Compound  Symmetry  Case  Functional  Remark  Result  experiment
ordered Sn₀.₂₅Si₀.₂₅Ge₀.₅  R3m  +3% equibiaxial strain in (0001)  SevenNet-l3i5 (machine-learned potential)  -  energy relative to the unstrained cell 14.57 meV/atom; mean in-plane stress, positive in tension 2.953 GPa  -
KCaP  P4/nmm  -  PET-MAD-S 1.6 (machine-learned potential)  -  lowest optical phonon at the zone centre (negative if imaginary) 81.44 cm⁻¹  -
Sc₄PtAu₃  Pmm2  -  r2SCAN  -  electrons per atom (filled shells, Sc 3d) 1.8; band centre from the Fermi level (filled shells, Sc 3d) -2.27 eV; electrons per atom (filled shells, Pt 5d) 9.0; band centre from the Fermi level (filled shells, Pt 5d) -3.55 eV; electrons per atom (filled shells, Au 5d) 9.6; band centre from the Fermi level (filled shells, Au 5d) -5.34 eV  -
BaPtV2O8  P-3  at 300 K  r2SCAN  -  lattice thermal conductivity 2.3 W/(m K); isotopically pure lattice thermal conductivity 2.4 W/(m K); lattice thermal conductivity in 100 nm grains 1.9 W/(m K); lattice thermal diffusivity 1.1 mm²/s; isochoric heat capacity 2.10 MJ/(m³ K); heat capacity weighted anharmonic linewidth percent of frequency 2.7  -
Pb2CoWO6  C2/m  -  r2SCAN+U  -  shear modulus 44 GPa; Young's modulus 121 GPa  -
Pa₂TeO₈  C2/m  -  r2SCAN  -  bulk over shear modulus 2.17; longitudinal sound speed 5.57 km/s; transverse sound speed 2.98 km/s; mean sound speed 3.33 km/s; Debye temperature 422 K; minimum lattice thermal conductivity 1.2 W/(m K)  -
Hf2Co2Zn  Immm  (100) surface, 8.0 Å film  LDA  doubtful: it includes the strain energy of another functional's geometry  surface energy 2.29 J/m²  -
indium(II) selenide  C2/m  -  HSE06+D3  -  hole mass (harmonic mean over directions) 0.397 m_e  InSe (3-layer polytype, R3m): hole mass 0.73 m_e (in the basal plane, photoluminescence of acceptor levels)